Simulation summary

Formula  Space group  Case  Theory  Remark  Result  lab value
chalcopyrite CaGeN2  -  electrons in the conduction band  r2SCAN+SOC  -  Seebeck coefficient α for a doping density of 1e+18/cm³ at 600 K -439 μV/K; Seebeck coefficient α for a doping density of 1e+19/cm³ at 600 K -246 μV/K; Seebeck coefficient α for a doping density of 1e+20/cm³ at 600 K -89 μV/K  -
MoY2Ba3O9  Immm  -  r2SCAN meta-GGA  -  E_form -3.17 eV atom⁻¹  -
LiCuAlGaSe4  Ama2  -  DFT (PBEsol)  -  cell volume per atom 22.1 A^3/atom  -
amorphous Ge24As10Te42Se24  -  -  r2SCAN+rVV10  a learned potential made the glass; this method failed its lab check; its conductivities tend to be low  thermal conductivity (Allen-Feldman, 100 K) 0.120 W/mK; thermal conductivity (Allen-Feldman, 150 K) 0.125 W/mK; thermal conductivity (Allen-Feldman, 200 K) 0.127 W/mK; thermal conductivity (Allen-Feldman, 250 K) 0.128 W/mK; thermal conductivity (Allen-Feldman, 400 K) 0.129 W/mK; thermal conductivity (Allen-Feldman, 500 K) 0.129 W/mK  -
thallium molybdate (Tl2MoO4)  C2  -  r2SCAN meta-GGA  signs depend on the cell's orientation  piezoelectric constant e34 0.12 C m⁻²; piezoelectric constant e36 -0.06 C m⁻²  -
indium disilicate (In2Si2O7)  P2_1/c  -  r2SCAN meta-GGA  -  E_form -2.51 eV atom⁻¹  -
AcFrSe2  R-3m  -  r2SCAN+rVV10  -  calculated bandgap 2.69 eV  -
Al2PdNi  Fm-3m  (110) slab  RPBE  -  ΔE_CO* (RPBE) -0.89 eV  -
ZrFe2O5  Cmcm  -  r2SCAN+U  -  cV(298 K) 0.542 J/g·K  -
LaPS  Pnma  arsenic substitutional on sulfur, Wyck. 4c, x/a = 0.01, y/b = 0.25, z/c = 0.31  HSE06 hybrid DFT  -  (+1/0) thermodynamic transition level above the valence band edge 0.23 eV; (+1/0) thermodynamic transition level below the conduction band edge 0.51 eV; (0/−1) thermodynamic transition level above the valence band edge 0.34 eV; (0/−1) thermodynamic transition level below the conduction band edge 0.40 eV  -
Cu4Ca3Si2  C2/m  -  r2SCAN meta-GGA  -  plasma energy ħω_p 3.21 eV; rms band velocity at the Fermi level 4.86 ×10⁵ m/s; product of resistivity and mean free path 24.9 ×10⁻¹⁶ Ω m²; lowest plasma frequency ωp 1.78 eV; ħω_p (max) 4.05 eV; product of resistivity and electron mean free path along the most favourable axis 15.3 ×10⁻¹⁶ Ω m²  -
AlCuLa2O6  R32  -  HSE06 hybrid DFT  -  maximum on-site magnetic moment 1.05 μ_B; saturation magnetization 0.00 T  -
AlWGe  F222  -  r2SCAN meta-GGA  -  ε2^inter(0.5 eV) 20; ε2^inter(0.75 eV) 7.3; ε2^inter(1 eV) 5.0; ε2^inter(1.25 eV) 6.0; ε2^inter(1.5 eV) 11; ε2^inter(2 eV) 23  -
Tutton salt K2Mg(SeO4)2·6H2O  -  -  r2SCAN meta-GGA  -  ∂Eg/∂p 74.0 meV/GPa; calculated hydrostatic deformation potential of the gap (dE_g/dlnV) -1.88 eV; calculated aV (lowest direct gap) -2.12 eV; bulk modulus (K) 25.4 GPa  -
EuRhH5  P212121  -  r2SCAN meta-GGA  -  cell volume per atom 9.8 A^3/atom  -
HfNb2In  P4/mmm  -  DFT-LDA  -  density of states N(E) averaged over approximately EF ± 0.2 eV 0.952 states/eV per atom  -
PbBr3  C2/m  +2.25% shear strain between [100] and [010]  r2SCAN+rVV10  -  minimum optical phonon frequency ω_min at the Γ point (imaginary modes negative) 27.59 cm-1  -
ScAsO3  R3m  -  RPA@r2SCAN  -  E_form -2.58 eV atom⁻¹  -
AlMg2AgSe4  I-42m  -  r2SCAN+rVV10  -  ratio of bulk modulus to shear modulus 3.23; compressional wave velocity 4.36 km s⁻¹; vt 2.04 km s⁻¹; Debye sound velocity vD 2.30 km s⁻¹; θ_Debye 234 K; theoretical minimum κL 0.55 W/mK  -
amorphous 40.8In2O3·36.6SnO2·22.5WO3  -  -  r2SCAN+rVV10  a learned potential made the glass; this method failed its lab check; its conductivities tend to be low  thermal conductivity (Allen-Feldman, 600 K) 0.802 W/mK  -
FeVTi  Cmcm  -  r2SCAN meta-GGA  -  largest on-site spin moment (sphere-integrated) 1.59 μ_B  -
Ga2InN3  Cmc2_1  temperature: 300  r2SCAN meta-GGA  -  κL along the highest-κ direction at 300 K (r2SCAN, BTE) 68.99 W/mK; direction-averaged phonon thermal conductivity of the isotopically pure crystal at 300 K from the Boltzmann transport equation with r2SCAN 69.82 W/mK; four-phonon scattering fraction for heat-carrying modes at 300 K from the Boltzmann transport equation with r2SCAN 4.0 %; mean free path above which phonons carry half of the heat at 300 K (Boltzmann transport, r²SCAN) 441.9 nm; BTE-calculated LTC along the a axis at 300 K using r2SCAN 62.04 W/mK; κ_lat,b (300 K, BTE, r2SCAN) 67.26 W/mK  -
alpha-gallium nitride  -  pair made of a zinc substitutional on gallium and an arsenic substitutional on nitrogen  HSE06 hybrid DFT  As_N–Zn_Ga can rearrange into a lower defect  metastable (+2/+1) thermodynamic transition level above the valence band edge 0.18 eV; metastable (+2/+1) thermodynamic transition level below the conduction band edge 3.02 eV  -
titanium trisulfide (TiS3)  Cmcm  (010) in-plane biaxial strain of +0.75%  DFT-LDA  -  cell volume per atom 17.7 A^3/atom  unstrained TiS3 (P21/m): volume 18.12 Å³/atom (293 K, diffraction)